First-principles data

DFT-r2SCAN run on thallium molybdenum purple bronze (Mo₆O₁₇Tl) finished: average volume per atom = 16 Å^3/atom
DFT-r2SCAN run on orthorhombic CuSeY₂ (Cmcm) finished: average volume per atom = 23 Å^3/atom
DFT-HSE06 run on rhombohedral AgS₂Y (R3m) finished: average volume per atom = 24 Å^3/atom
DFT-r2SCAN run on rhombohedral GeLa₂O₁₂Sc₂SiSr₂ (R3) finished: average volume per atom = 12 Å^3/atom
DFT-r2SCAN run on rutile MoO2 (P42/mnm) finished: average volume per atom = 11 Å^3/atom; vs experimental value: volume = 11.02 Å³/atom (diffraction)
vdW-DF run on S (Cmcm) finished: average volume per atom = 27 Å^3/atom; vs experimental value: S (Fddd): volume = 25.76 Å³/atom (298 K, diffraction)
DFT-r2SCAN run on orthorhombic Al₁₇Co₆Fe₂Ge₃ (Amm2) finished: average volume per atom = 14 Å^3/atom
AM05 run on tetragonal Cd₄S₅Sn (I4/mmm), under 2 GPa pressure finished: average volume per atom = 20 Å^3/atom
r2SCAN+rVV10 run on tetragonal Br₇Cu₂Fr₃ (I4/mmm) finished: average volume per atom = 32 Å^3/atom
DFT-r2SCAN run on tetragonal C₅HfMo₄ (I4/m) finished: average volume per atom = 11 Å^3/atom
rVV10 run on monoclinic MoS₈Ti₂Zr (P2/m), -2.25% [100] uniaxial strain finished: average volume per atom = 20 Å^3/atom
r2SCAN+rVV10 run on trigonal Br₆Ga₂Hf (P3̄1m) finished: average volume per atom = 33 Å^3/atom
DFT-r2SCAN run on hexagonal AsSc₂Te (P6₃/mmc) finished: average volume per atom = 23 Å^3/atom
r2SCAN+rVV10 run on LuInI6 (C2) finished: average volume per atom = 40 Å^3/atom
DFT-r2SCAN run on InAlSb2 (R3m), -0.8% uniaxial strain along [11-20] finished: average volume per atom = 32 Å^3/atom
DFT-r2SCAN run on tetragonal Co₂HfIn₂Ir₂Zr (P4̄m2), (001) plane strained biaxially by -2.4% finished: average volume per atom = 16 Å^3/atom
DFT-r2SCAN run on monoclinic Mn₂P₁₂W (C2/c) finished: average volume per atom = 14 Å^3/atom
DFT-r2SCAN run on PaPuO6 (I4/m) finished: average volume per atom = 18 Å^3/atom
DFT-HSE06 run on orthorhombic Pt₅Ta (Cmmm), under 8 GPa pressure finished: average volume per atom = 15 Å^3/atom
r2SCAN+U run on triclinic La₂MgMoO₆ (P1̄) finished: average volume per atom = 13 Å^3/atom
r2SCAN+D3(BJ) run on monoclinic Hf₃Se₄Te₂ (C2/m), (100) plane strained biaxially by -1.5% finished: average volume per atom = 27 Å^3/atom
DFT-r2SCAN run on PdPbBr6 (R-3m) finished: average volume per atom = 35 Å^3/atom
r2SCAN+rVV10 run on hexagonal CrGeNb (P6̄2m) finished: average volume per atom = 15 Å^3/atom
r2SCAN+U+rVV10 run on rhombohedral Cl₈Co₂PbRb (R3̄) finished: average volume per atom = 27 Å^3/atom